Calculated properties

We ran r2SCAN shifted to the HSE06 gap on X2-Y2SiO5 and found that its refractive index extrapolated to infinite wavelength is 1.78, its high-frequency dielectric constant is 3.15, its refractive index at a wavelength of 589 nm is 1.80, its birefringence in the long-wavelength limit is 0.023, its Δn at 589 nm is 0.025 and its Vd is 57. In experiments on it, the refractive index is 1.8 (at 420 nm, at emission peak wavelength) and the electronic permittivity is 3.16 (greatest principal value, infrared generalized ellipsometry). We ran r²SCAN on PtBa4Si3 [#25] and found that its CIELAB lightness L* is 70, its CIELAB a* is 2, its b* coordinate in CIELAB colour space is -1 and its CIE 1976 a,b chroma is 2. We ran r²SCAN on the (010) surface of Ca2LaSbO6 [P21/c] (ending in O over O and O) and found that its surface formation energy is 1.10 J/m2. We ran LDA on a nanosheet of H4NI [#129] (2 layers) and found that its directional harmonic mean hole mass ⟨1/mh*⟩⁻¹ is 3.652 m₀. We ran r²SCAN on Zn5Au12Cu2 [#12] and found that its D(EF) is 0.29 per eV per atom. We ran r²SCAN on ordered Rb0.5Li0.5F [#15] and found that its electron effective mass along b is 0.53 m₀, its me* (5° from a*) is 0.56 m₀ and its electron mass 5° off the c-axis is 0.59 m₀. When GaCaN [#129] is calculated with r²SCAN, the heat of formation is -0.86 eV per atom. When Nb2Co3Al [P4/mmm] (+4.5% biaxial strain in the (110) plane, other dimensions held) is calculated with OFR2, the electronic density of states near the Fermi level (within about 0.2 eV) is 0.961 states/eV per atom. We ran r²SCAN on AlPt4La2Si3 [#115] and found that its absorption cross section per unit volume of a small sphere in water from 400 to 700 nm is 22 μm²/μm³ and its absorption cross section per unit volume of a small sphere in water from 700 to 1350 nm is 7.2 μm²/μm³. We ran HSE06 on substitutional terbium on the calcium site (TbCa) in scheelite-type MoCaO4 (remark: further charges may be stable) and found that its emission FWHM at room temperature for hole capture in charge state 0 is 0.72 eV. We ran r2SCAN+U on PaNi3O6 [#146] and found that its electron eff. mass (ab plane) is 2.3 m₀ and its electron effective mass along [001] is 0.91 m₀. When a (100) slab of ZrZnN2 [#33] is calculated with r²SCAN, the surface formation energy is 1.60 J/m2. We ran optB86b-vdW on AuCu2Y2Ca [#107] and found that its electronic density of states near the Fermi level (within about 0.4 eV) is 0.662 states/eV per atom. We ran r2SCAN with HSE06's shift on Se58Sb42 glass (remark: a learned potential made the glass) and found that its refractive index (1550 nm) is 3.423. We ran r2SCAN+rVV10 with HSE06 band edges on Mn on B's site in h-BN [P63/mmc] and found that its (0/1+) thermodynamic transition level above the valence band edge is 2.19 eV, its (0/1+) thermodynamic transition level below the conduction band edge is 3.33 eV, its (1-/0) thermodynamic transition level above the valence band edge is 3.53 eV, its (1-/0) thermodynamic transition level below the conduction band edge is 1.99 eV, its (2-/1-) thermodynamic transition level above the valence band edge is 5.34 eV and its (2-/1-) thermodynamic transition level below the conduction band edge is 0.17 eV. We ran r2SCAN shifted to the HSE06 gap on K3Pr(PO4)2 [P21/m] (remark: 4f levels left out) and found that its optical absorption edge at 1 μm⁻¹ (direct transitions only) is 6.90 eV, its computed offset of the absorption onset above the band gap is 0.26 eV, its optical absorption edge at 10 μm⁻¹ (direct transitions only) is 7.41 eV, its direct absorption coefficient at 589 nm is 0.00 per μm and its ideal PCE at 0.5 μm absorber thickness (direct transitions only) is 0.0 %.